Computed values

a hybrid's calculation of manganese's light (HSE06 ΔSCF on r2SCAN+U's structure, scaled to measurement) predicts that TaSr2As3O12 (space group P-31m, No. 162) has an Eem(Mn²⁺) of 2.54 eV.

a hybrid's calculation of manganese's light (HSE06 ΔSCF on r2SCAN+U's structure, scaled to measurement) gives Ba2CaWO6 (space group I4/m) an Eem(Mn²⁺) of 2.051 eV.

a hybrid's calculation of manganese's light (HSE06 ΔSCF on r2SCAN+U's structure, scaled to measurement) gives calcium hafnium oxide (Ca2HfO4) (space group Pbam, No. 55) an Eem(Mn²⁺) of 1.59 eV.

a hybrid's calculation of manganese's light (HSE06 ΔSCF on r2SCAN+U's structure, scaled to measurement) gives lithium magnesium aluminum selenide (LiMg2AlSe4) (space group I-42m, No. 121) an Eem(Mn²⁺) of 2.23 eV.

a hybrid's calculation of manganese's light (HSE06 ΔSCF on r2SCAN+U's structure, scaled to measurement) predicts that TlCaCl3 (thallium calcium chloride) (space group Cmcm, No. 63) has an Eem(Mn²⁺) of 2.091 eV.

a hybrid's calculation of manganese's light (HSE06 ΔSCF on r2SCAN+U's structure, scaled to measurement) gives Mg2ZnO3 (space group Pnma) (ion: Mn2+, site: Mg) an Eem(Mn²⁺) of 1.68 eV.

a hybrid's calculation of manganese's light (HSE06 ΔSCF on r2SCAN+U's structure, scaled to measurement) predicts that CdMgSeS (space group P3m1, No. 156) has an Eem(Mn²⁺) of 2.233 eV.